Measured properties

compound, source, unit-cell volume [Å³]
"Ca4Al6O13 (I-43m, Z = 2, powder diffraction)", lab-measured, 686
"NaAlGe (anti-PbFCl type, P4/nmm, Z = 2, single crystal, single-crystal XRD)", lab-measured, 128
"SrF2 (fluorite type, Fm-3m, 12 atoms per cell)", lab-measured, 194
"K2PdAs2 (Cmcm, Z = 4)", lab-measured, 556